Measured properties

SrVO3 (Pm-3m, Z = 1, diffraction) | experimental | unit cell volume 56.62 Å³
H5C4SBrN2 (Pbca, Z = 8, 295 K, diffraction) | experimental | unit cell volume 1367 Å³
Lu2Ni3B6 (Cmmm, 22 atoms per cell, diffraction) | experimental | unit cell volume 226.3 Å³
PrScO3 (Pnma, 20 atoms per cell, 298 K, diffraction) | experimental | unit cell volume 260.1 Å³
V (Im-3m, 2 atoms per cell, polycrystal, wire, before zinc uptake, X-ray diffraction) | experimental | unit cell volume 27.76 Å³
Pr3Sn (Pm-3m, 4 atoms per cell, diffraction) | experimental | unit cell volume 124.3 Å³
Ca3SiO5 (hatrurite, R3m, hexagonal axes, Z = 9) | experimental | unit cell volume 1132 Å³
LuBi2ClO4 (P4/mmm, Z = 1, diffraction) | experimental | unit cell volume 129.4 Å³
Eu2Ir2O7 (Fd-3m, Z = 8, 295 K, powder XRD) | experimental | unit cell volume 1088 Å³
Ba4PtO6 (R-3c, hexagonal axes, Z = 6, diffraction) | experimental | unit cell volume 1139 Å³
Mo3P (α-V3S type, I-42m, 32 atoms per cell) | experimental | unit cell volume 463 Å³
YMn4Al8 (tetragonal I4/mmm, I4/mmm, Z = 2, powder XRD) | experimental | unit cell volume 401.9 Å³